Calculated properties

When CeTiO3Cl [C2/m] is calculated with HSE06, the calculated direct gap Eg^dir is 2.64 eV. We ran r2SCAN on NbVGeC [P63mc] and found that its E_f is -0.54 eV/atom. We ran SevenNet-0 (machine-learned potential) on In5N2P2Sb [R3m] (remark: without LO-TO splitting) and found that its ω_max(Γ) is 433 cm⁻¹. When the Y-Pd-In compound YPd4In8 [I4/mmm] is calculated with r2SCAN, the unscreened intraband plasma energy is 4.53 eV, the lowest unscreened intraband plasma energy over electric-field directions is 4.34 eV, the energy of the lowest-lying plasmon is 12.11 eV, the −ε′/ε″ (633 nm) is 0.24, the total solar absorptance of an opaque surface is 37 % and the luminous transmittance of a 10 nm thick film is 20 %. We ran r2SCAN on the Fe-Co-Al compound Fe3Co4Al [P4/mmm] and found that its R(450 nm) is 54 %, its R(550 nm) is 56 %, its R(633 nm) is 58 % and its R(650 nm) is 57 %. We ran r2SCAN on La6Ag5Zn [Immm] and found that its hyperbolic bandwidth is 0.00 eV and its average imaginary part of the interband relative permittivity (800–2500 nm) is 26. When the Mg-Au-Zn compound Mg8AuZn2 [C2/m] is calculated with r2SCAN, the gold 5d density of states at the Fermi energy per eV per gold atom is 0.028 and the zinc 3d density of states at the Fermi energy per eV per zinc atom is 0.004. We ran r2SCAN+rVV10 on TaRhTe2 [P21/c] and found that its Fermi-level DOS including spin-orbit effects is 0.17 per eV per atom. When conduction-band electrons in Cs2SiP2 [Ibam] is calculated with r2SCAN+SOC, the thermoelectric power at 600 K and a carrier density of 1e+18 cm⁻³ is -702 μV K⁻¹, the thermoelectric power at 600 K and a carrier density of 1e+19 cm⁻³ is -504 μV K⁻¹, the thermoelectric power at 600 K and a carrier density of 1e+20 cm⁻³ is -308 μV K⁻¹ and the thermoelectric power at 600 K and a carrier density of 1e+21 cm⁻³ is -125 μV K⁻¹. We ran r2SCAN on Mg4Ag5Au [C2/m] and found that its second-order elastic constant C44 is 14.1 GPa, its second-order elastic constant C55 is 41.9 GPa, its second-order elastic constant C66 is 51.5 GPa, its second-order elastic constant C15 is 24.8 GPa, its second-order elastic constant C25 is -15.3 GPa and its second-order elastic constant C35 is -9.5 GPa. When MgCu5Al7 [Imm2] is calculated with r2SCAN, the absorption cross section per particle volume (C_abs/V) for a small sphere immersed in water, 400 to 700 nm is 7.8 μm²/μm³ and the absorption cross section per particle volume (C_abs/V) for a small sphere immersed in water, 700 to 1350 nm is 3.1 μm²/μm³. When yttrium scandium sulfide (YScS2) [P4/mmm] is calculated with PET-OMAD-S (machine-learned potential), the mean atomic volume is 18.9 Å^3/atom. We ran PBEsol+DMFT on the Mo-Mn-Al compound MoMn2Al5 [I4/mmm] and found that its highest long-lived on-site d-electron moment in the paramagnetic (PM) phase is 2.045 μB and its max. d-shell μ_inst is 2.617 μB. When AgAsSe3F6 [C2/m] is calculated with r2SCAN+SOC, the ratio of electrical conductivity to relaxation time at 900 K without doping is 5.3e-05 ×10¹⁸ per Ω m s. We ran r2SCAN on Rb4MgCdPb2 [C2/m] and found that its arithmetic mean of the phonon frequencies is 72 cm⁻¹, its Debye temperature from the mean lattice vibrational frequency is 138 K, its largest phonon DOS gap is 120 cm⁻¹, its zero-point energy is 13.3 meV per atom and its heat capacity per unit mass at constant volume and 298 K is 0.220 J/(g K). We ran PBEsol on CrB-type niobium monoboride and found that its E_f is -0.85 eV/atom. We ran r2SCAN+rVV10 on the InGa3N4(010) [wurtzite (11-20)]/AlGa3N4(010) [wurtzite (11-20)] interface and found that its work of interfacial separation is 4.41 J/m2, its shortest interatomic distance across the interface is 1.85 Å and its interfacial dipole energy is -0.185 eV. We ran r2SCAN+U+rVV10 on sodium yttrium cobalt chloride (NaYCoCl6) [P-31c] and found that its shortest Co–Cl distance is 2.46 Å, its shortest Y–Cl distance is 2.63 Å and its shortest Na–Cl distance is 2.79 Å. We ran r2SCAN on the Mg-Sc-Ru compound MgSc2Ru [P4/mmm] (lattice fixed to that of MgSc2Zr) (remark: without LO-TO splitting) and found that its ω_max(Γ) is 267 cm⁻¹. When mercury phosphide (HgP2) [P-3m1] is calculated with r2SCAN+rVV10, the B/G ratio is 2.07, the longitudinal wave speed cL is 2.97 km/s, the shear sound velocity is 1.61 km/s, the average sound speed v_avg is 1.80 km/s, the T_Debye is 189 K and the κ_min is 0.43 W/m·K. When BaFe2Nb2(PO4)6 [R3] is calculated with r2SCAN+U, the in-plane (ab) hole effective mass is 15 m_e and the hole mass parallel to the c-axis is 13 m_e. As measured, Nb2O5 (orthorhombic, Pbam) has a band gap of 3.5 eV. We ran HSE06 on Nb2O5 (niobium pentoxide) [P42/m] and found that its calculated direct gap Eg^dir is 4.13 eV. When a Pd(100)/trigonal La2O3(0001) stack, lattice match 3 is calculated with r2SCAN+rVV10 with HSE06 band edges (remark: this method failed a lab check: a barrier's change between two metals on one substrate), the n-SBH is 3.12 eV and the p-SBH is 2.15 eV. When a Cd_Cu center (site 1 of 3) in La-Au-Cu-Sn compound La2AuCu4Sn3 [C222] (1-in-12 replacement) is calculated with HSE06 (remark: doubtful: it includes the strain energy of another functional's geometry), the ΔE_sub is 0.23 eV. We ran PBE0 on strontium aluminum tin telluride (SrAl4SnTe8) [C2] and found that its mean atomic volume is 32.8 Å^3/atom. We ran r2SCAN on the Ca-Ag-Al compound Ca3Ag3Al8 [Immm] and found that its ρλ along the worst axis is 24.4 ×10⁻¹⁶ Ω m². We ran r2SCAN on the Hf_In–Si_In pair in bixbyite indium oxide [Ia-3] and found that its Eb (energy released on pairing) for Hf_In^{+1} + Si_In^{+1} -> (Hf_In–Si_In)^{+2} is -0.15 eV. When the Hf-Zr-Bi compound Hf2ZrBi [P21/m] is calculated with r2SCAN, the mean atomic volume is 23.5 Å^3/atom. When the PtSb(10-10)/WTe2(001) interface is calculated with r2SCAN+rVV10, the work of interfacial separation is 0.34 J/m2, the shortest interatomic distance across the interface is 3.32 Å and the ΔΦ (PtSb relative to WTe2) is -0.03 eV. In experiments on AgInTe2 (I-42d), the band gap is 1.03 eV. We ran r2SCANh on chalcopyrite silver indium telluride (r2SCAN+rVV10 optimized structure) and found that its calculated E_gap is 1.07 eV. We ran r2SCAN on the Nb-V compound Nb3V [Cmcm] and found that its density of states within about 0.2 eV of the Fermi energy is 1.419 states/eV per atom. When ordered Ga0.5Al0.5P [R3m] is calculated with r2SCAN+SOC, the Seebeck tensor component Saa at 900 K without doping is -94 μV K⁻¹ and the c-axis Seebeck coefficient αc (undoped, T = 900 K) is -351 μV K⁻¹.